- orthorhombic Ag$_3$VO$_4$ in No. 31: hybrid DFT (HSE06) computed E$_g$ (direct) 2.14 eV, computed E$_{gap}$ with SO coupling 2.08 eV
- AgZn/6H-SiC(000$\bar{1}$) interface: r2SCAN with HSE06 band edges (remark: this method failed its lab check) electron injection barrier 2.43 eV, hole injection barrier 0.48 eV
- orthorhombic TiOBr in No. 59: r2SCAN+U+rVV10 nearest-neighbour bond length d(Ti–O) 1.96 Å, nearest-neighbour bond length d(Ti–Br) 2.56 Å
- tetragonal Zn$_2$InBi$_2$ in No. 139: HSEsol+SOC V/N 26.1 Å3/atom
- tetragonal W$_5$Si$_3$, (110)-oriented surface, top layer a half-occupied layer of Si, then 2 W: DFT (r2SCAN) γ$_{surf}$ 2.35 J/m^2
- tetragonal HfCuSiAs in No. 129: DFT (PBEsol) a-axis length 3.622 Å, c-axis length 9.503 Å, crystal density 9.193 g/cm3, average nearest-neighbour interatomic distance 2.571 Å; vs measured: a = 3.634, c = 9.601 Å
- cubic TiIr in No. 221, (110)-oriented surface, top layer TiIr, then TiIr: DFT (r2SCAN) work function φ 4.21 eV
- PrIr₂Ge₂ (praseodymium iridium germanide) in P4/nmm: DFT (r2SCAN) (remark: without LO-TO splitting) maximum zone-center phonon frequency (no LO-TO splitting) 271 cm⁻¹
- monoclinic Y$_2$Co in No. 12, (10$\bar{1}$)-oriented surface, top layer Y, then Y and Co: DFT (r2SCAN) work function φ 2.68 eV
- hexagonal DyAlB$_4$ in No. 191: DFT (r2SCAN) (remark: 4f moments left out) net magnetization 0.00 μB per atom
- α-CuInSe$_2$, Sn incorporated on the In sublattice (SnIn), at the chemical potential limit most favorable to the defect: r2SCAN with HSE06 band edges (remark: further charges may be stable) E$_{form}$ at the VBM (q = +1) -0.22 eV, E$_{form}$ at the VBM (q = 0) 0.53 eV
- ordered Rb₀.₅K₀.₅SbO₂ in C2, #5: DFT (r2SCAN) formation energy relative to the convex hull 5 meV per atom, cohesive energy per atom 3.89 eV/atom, crystal density 4.46 g/cm3, ΔH$_f$ (incl. SOC) -1.631 eV/atom
- Rb3U2TiTe6 in C2/m: r2SCAN+rVV10 U spin moment magnitude (with SOC) 2.47 μB, Ti spin moment magnitude (with SOC) 1.39 μB, total spin moment (SOC included) 6.79 μB per formula unit
- orthorhombic C$_6$H$_6$N$_2$O$_2$ in No. 33: rVV10 m$_h$* (harmonic average over directions) 4.692 m_e
- orthorhombic Ni$_8$AlP$_2$ in No. 71: DFT (r2SCAN) E$_{form}$ -0.42 eV/atom
- monoclinic NaSn$_2$VBr$_8$ in No. 10: r2SCAN+U+rVV10 principal component of the electric field gradient at the sodium site 0.80 ×10²¹ V/m², electric field gradient asymmetry η at the sodium nucleus 0.62, modulus of the sodium nuclear quadrupole coupling e²Qq/h 2.01 MHz, max. NQR freq. (Na) 1.07 MHz, principal component of the electric field gradient at the tin site -3.98 ×10²¹ V/m², electric field gradient asymmetry η at the tin nucleus 0.29
- trigonal Ba$_2$Sr$_4$Al$_3$Sb$_3$O$_{18}$ in No. 164, O vacancy (VO): the study of a defect in HSE06 (with r2SCAN's lattice and size correction) HSE06 donor charge transition level below the conduction band minimum 1.67 eV, HSE06 energy separation between the deepest anion vacancy level and the nearer band edge 1.67 eV
- GaAs, Zn–Be complex (ZnGa–BeGa): DFT (r2SCAN) ΔE relative to the closest pair (lowest found, q = -2, d = 5.67 Å) -0.08 eV
- tetragonal Ru$_2$FeSi in No. 123: DFT (r2SCAN) relative change in magnetic moment per unit volumetric strain, (dM/M)/(dV/V) 0.59, hydrostatic bulk modulus 265 GPa
- tetragonal Zr$_2$CrIn in No. 123: DFT (r2SCAN) zirconium 4d density of states at the Fermi energy per eV per zirconium atom 0.63, chromium 3d density of states at the Fermi energy per eV per chromium atom 1.38, indium 5s density of states at the Fermi energy per eV per indium atom 0.012, indium 5p density of states at the Fermi energy per eV per indium atom 0.18
- trigonal CsKPbF$_6$ in No. 156: DFT (r2SCAN) average high-frequency dielectric constant 2.275, direction-averaged n(0) 1.508, double refraction (n$_e$ − n$_o$) -0.021
- orthorhombic Pb$_2$Ti$_3$O$_8$ in No. 55: DFT (r2SCAN) V/N 18.2 Å3/atom
- orthorhombic LaPt in No. 63: DFT (r2SCAN) (remark: metallic, and in good metals electrons carry most of the heat) Wiedemann–Franz estimate of κ$_e$ at T = 300 K 40 W/m-K, Pugh ratio (K/G) 4.18, longitudinal speed of sound 3.28 km s⁻¹, transverse sound velocity 1.40 km s⁻¹, average sound speed v$_{avg}$ 1.58 km s⁻¹, T$_D$ 160 K, minimum lattice contribution to the thermal conductivity 0.39 W/m-K
- triclinic C$_8$H$_{12}$Cd$_2$O$_{11}$ in No. 2: r2SCAN+rVV10 formation energy relative to the convex hull 87 meV per atom, cohesive energy per atom 4.64 eV/atom, crystal density 2.85 g/cm3
- Cs4CdGa12Sb6P4 in Cm: DFT (r2SCAN) E$_{form}$ -0.37 eV/atom
- Sr2Sb2O2Te3 in C2/m: r2SCAN+rVV10 C$_{46}$ -1.0 GPa
- cubic TiAu$_2$Zn in No. 225: DFT (r2SCAN) optical dielectric constant (real part, 633 nm) 1.4, imaginary part of the dielectric constant at a wavelength of 633 nm 11
- orthorhombic MoNi$_3$ in No. 59, under biaxial strain of -1.2% in the (010) plane: EAM (force field) (remark: doubtful: it relaxed to a cell whose proportions differ from the given one's by over 8%) V/N 11.8 Å3/atom; vs measured: unstrained MoNi3 (Pmmn): volume = 11.90 Å³/atom (diffraction)
- orthorhombic Ag$_2$GeSiTe$_4$ in No. 42, ε_[001] = -1%, uniaxial: DFT (r2SCAN) V/N 30.6 Å3/atom
- monoclinic C$_{13}$H$_{16}$N$_2$O$_2$ in No. 9: r2SCAN+rVV10 V/N 8.6 Å3/atom
- CsSrBiBr6 in P312: r2SCAN+rVV10 modulus of the strontium nuclear quadrupole coupling e²Qq/h 6.71 MHz, max. NQR freq. (Sr) 1.12 MHz, principal component of the electric field gradient at the bismuth site -1.58 ×10²¹ V/m², electric field gradient asymmetry η at the bismuth nucleus 0.00, modulus of the bismuth nuclear quadrupole coupling e²Qq/h 16.1 MHz, max. NQR freq. (Bi) 2.68 MHz
- monoclinic Rh$_2$AsBi in No. 14: DFT (PBEsol) V/N 18.1 Å3/atom